## hcp elemental erbium, (0001) face, outermost layer Er, subsurface Er
r2SCAN meta-GGA results
mean in-plane tensile surface stress: 0.9 N/m

## BeSeO3·H2O [#19], vacant oxygen site, site 4a at 0.23 0.42 0.14
r2SCAN with HSE06 band edges results
remark: further charges may be stable
emission FWHM at room temperature for electron capture in charge state +2: 0.83 eV

## MnGa2S2O2 [#5]
HSE06 hybrid DFT results
remark: not the ground state
average volume per atom: 17 Å³ per atom

## half-Heusler lithium zinc nitride
r2SCAN meta-GGA results
ΔHf: -0.4 eV atom⁻¹
lab value: formation enthalpy -137 kJ/mol (powder, high-temperature oxide melt drop solution calorimetry)

## monoclinic zinc diarsenide
r2SCAN meta-GGA results
elastic stiffness C46: 4.2 GPa

## Ba2WRe2O12 [#2]
r2SCAN meta-GGA results
Wulff-averaged surface energy: 0.19 J/m2
area fraction of the dominant facet family in the Wulff shape: 60 %
flatness of the crystal's equilibrium form: 3.06
elongation ratio of the Wulff shape: 1.22
ECS sphericity: 0.71
formation energy E_f of 5 nm NPs: -2.370 eV atom⁻¹

## Sc3S2 [#166], +2.4% uniaxial strain along [0001]
HISS results
DOS within ~0.2 eV of EF: 0.520 states/eV per atom

## Fm-3m La(111) on P63mc ZnO(0001)A
r2SCAN+rVV10 results
d_min (film–substrate): 2.29 Å
interface dipole Δ: -0.50 eV

## Mn3Al2B2 [Cmmm], (101) surface
r2SCAN meta-GGA results
specific surface energy: 1.9 J/m2

## C18H30N12NiO8S6 [#2]
r2SCAN+rVV10 results
mean Bader charge on nickel atoms: 0.73 e
mean Bader charge on carbon atoms: 0.26 e
mean Bader charge on oxygen atoms: -1.37 e
mean Bader charge on nitrogen atoms: -1.00 e
mean Bader charge on hydrogen atoms: 0.37 e
mean Bader charge on sulfur atoms: 1.05 e

## V3Fe3Al2 [#160]
r2SCAN meta-GGA results
real part of the relative permittivity at 633 nm: 12
imaginary relative permittivity (2nk) at 633 nm: 42

## HfZr2VN4 [#139]
PET-OMat-S (machine-learned potential) results
remark: not the ground state
incompressibility: 243 GPa

## MgYAu4 [#216]
r2SCAN meta-GGA results
frequency of the lowest Γ-point optical mode (negative values denote imaginary frequencies): -32.24 1/cm

## PbHfS3 [#62]
sX-LDA results
calculated band gap: 1.1 eV

## Ca2Fe(BO3)2 [P-1]
r2SCAN+U results
distance to the convex hull: 27 meV/atom
mass density: 3.61 g cm⁻³

## MgHfAgB3 [#166]
r2SCAN meta-GGA results
mass density: 7.92 g cm⁻³
energy above the convex hull of competing phases: 50 meV/atom
cohesive energy of the solid: 5.50 eV atom⁻¹
density of states at the Fermi level: 0.12 per eV per atom

## elemental sulfur [#154]
r2SCAN and r2SCAN+rVV10 results
remark: signs depend on the cell's orientation
clamped-ion electro-optic coefficient r11: -0.10 pm/V
clamped-ion electro-optic coefficient r41: 0.00 pm/V

## Li2CdGeS4 [#31]
r2SCAN meta-GGA results
r2SCAN electronic dielectric constant: 4.58

## La2Cu5Al5 [#47]
r2SCAN meta-GGA results
minimum Cu–Cu interatomic distance: 2.56 Å
minimum Cu–Al interatomic distance: 2.57 Å
minimum La–Cu interatomic distance: 3.08 Å

## YPt2Cu3 [#44]
r2SCAN meta-GGA results
DOS at the Fermi level: 0.22 per eV per atom

## C30H24MnN4O8 [#2]
r2SCAN+rVV10 results
NV (300 K): 6.7e+20 cm^-3
energy offset ΔE to the next same-spin valence band: 0.28 eV
energy separation between the spin-up and spin-down valence-band maxima: 1.74 eV

## monoclinic dysprosium(III) oxide [#12], vacant dysprosium site, site 4i at 0.19 0 0.14, in the growth that favours it most
r2SCAN with HSE06 band edges results
E_form (EF at midgap): 1.23 eV

## LaNbRh2Bi2 [#31]
r2SCAN meta-GGA results
main component Vzz of the EFG tensor at La: -4.75 ×10²¹ V/m²
ηQ(La): 0.61
magnitude of CQ(La): 23.6 MHz
maximum lanthanum nuclear quadrupole resonance (NQR) frequency: 4.87 MHz
main component Vzz of the EFG tensor at Nb: 1.54 ×10²¹ V/m²
ηQ(Nb): 0.06

## K2NaBP2 [#12]
r2SCAN+rVV10 shifted to the HSE06 gap results
calculated absorption onset energy minus bandgap: 0.36 eV
energy at which direct absorption first reaches 10 per micrometre: 3.07 eV
absorption coefficient at 589 nm from direct transitions: 0.00 per μm
ideal solar conversion efficiency of a 0.5 micron thick PV cell without phonon-assisted absorption: 6.1 %